LaGa [Pm-3m] by HSEsol => cell volume per atom 26.0 A^3/atom
BaPtB$_2$O$_6$ [R$\bar{3}$, no. 148] by r²SCAN => cell volume per atom 12.5 A^3/atom
RbBa2P5O15 [Pc] by RPBE => cell volume per atom 16.9 A^3/atom; vs experimental value: volume 14.94 Å³/atom (173 K, diffraction)
Cu$_2$BeGeS$_4$ [Fmm2, no. 42] by SevenNet-0 (machine-learned potential) => cell volume per atom 17.5 A^3/atom